| compound | symmetry | system | theory | remark | result | experiment |
|---|---|---|---|---|---|---|
| SrTe2Cl | Cmcm | - | r²SCAN+rVV10, from the Fermi surface | - | ⟨ω_p⟩ 6.49 eV | - |
| gamma-TeO2 | P212121 | - | r²SCAN | - | DOS effective mass of electrons m_de 1.83 m0; lightest principal electron mass 0.54 m0; m*_e along the heaviest axis 0.98 m0; splitting between the lowest and next conduction bands at the conduction band minimum 0.48 eV; hole density-of-states effective mass 5.32 m0; minimum eigenvalue of the hole effective-mass tensor 2.52 m0 | - |
| Ni3Pb2Se2 | R-3m | with the lattice vectors of Ni3Pb2S2 | PBEsol | - | density of electronic states g(E) within roughly 0.2 eV on either side of the Fermi level 0.610 states/eV per atom | - |
| wurtzite BP | - | - | PBEsol on HSE06 bands with spin–orbit coupling | doubtful | spherically averaged electron mobility μ_n (300 K) 3415 cm²/Vs; basal-plane electron mobility at room temperature 2726 cm²/Vs; 300 K electron mobility along the crystallographic c-axis 4794 cm²/Vs; electron mobility (strain-plane average, 300 K) 3760 cm²/Vs; electron mobility perpendicular to the strained plane at room temperature 2726 cm²/Vs; p-type carrier mobility at room temperature (orientational average) 1959 cm²/Vs | BP (F-43m): electron mobility = 120 cm²/(V s) (300 K, drift mobility, purest material); BP (zincblende, F-43m): electron mobility = 120 cm²/(V s) (300 K, drift mobility), electron mobility = 40 cm²/(V s) (300 K, approximate), hole mobility = 500 cm²/(V s) (300 K, heavy holes) |
| AgAuSn2 | P-3m1 | - | PBEsol | - | V/N 22.6 Å³ per atom | - |
| TiRu | R-3m | - | TPSS | - | V/N 14.4 Å³ per atom | TiRu (Pm-3m): volume = 14.47 Å³/atom (diffraction) |
| MoMnAl | I4mm | - | PET-OMat-S (machine-learned potential) | - | Hill shear modulus 102.9 GPa; isotropic Young's modulus in the Voigt–Reuss–Hill (VRH) scheme 262.0 GPa; elastic stiffness coefficient c11 321.6 GPa; elastic stiffness coefficient c12 136.7 GPa; elastic stiffness coefficient c13 137.2 GPa; elastic stiffness coefficient c33 273.2 GPa | - |
| Na4SiS4 | P-421c | - | r²SCAN | - | theoretical density 2.08 g cm⁻³; decomposition energy (negative if stable) 9 meV per atom; cohesive energy per atom 3.57 eV atom⁻¹ | - |
| HfAuAl | F-43m | - | PBE | - | theoretical density 10.75 g cm⁻³; decomposition energy (negative if stable) 37 meV per atom; cohesive energy per atom 4.81 eV atom⁻¹ | - |
| Ti2PtAl | I4/mmm | - | PET-OMat-S (machine-learned potential) | without LO-TO splitting | highest phonon wavenumber at q = 0 (without LO–TO splitting) 333 cm⁻¹ | - |
| rocksalt RbI | - | - | r²SCAN+rVV10 | - | G-modulus 6 GPa; elastic modulus 15 GPa | shear modulus = 5.03 GPa (NaCl structure, polycrystal, 298 K, Voigt-Reuss-Hill average of single-crystal constants, from single-crystal elastic constants), Young's modulus = 13 GPa (polycrystal, 298 K) |
| KNaZnPb | P21/m | - | r²SCAN+rVV10 | - | V/N 30.6 Å³ per atom | - |
| CsFeF3 | I4/mcm | - | r²SCAN+U | - | maximum local magnetic moment 3.44 μB; μ_0M_s 0.00 T; energetic preference for ferromagnetism over the lowest-lying alternative ordering -25 meV per magnetic atom | CsFeF3 (6H, P63/mmc): saturation moment per atom = 0.262 μB |
| ordered In0.5Al0.5P | P3m1 | - | PBEsol | - | elastic stiffness coefficient c33 153.1 GPa; elastic stiffness coefficient c44 30.18 GPa; ν_H 0.290; empirically predicted hardness H_V 5.581 GPa; longitudinal sound velocity v_l (polycrystalline) 5.802 km s⁻¹; transverse wave speed c_T in a polycrystalline solid 3.157 km s⁻¹ | - |
| Rb2AgF5 | P4/mmm | - | r²SCAN | - | theoretical density 3.89 g cm⁻³; decomposition energy (negative if stable) 5 meV per atom; cohesive energy per atom 3.25 eV atom⁻¹ | - |
| ZnO | F-43m | -2% biaxial strain in the (111) plane | PET-MAD-S 1.6+D3(BJ) (machine-learned potential) | - | total energy per atom referenced to zero strain 7.531 meV per atom; ⟨σ_∥⟩ (tension positive) -5.070 GPa | - |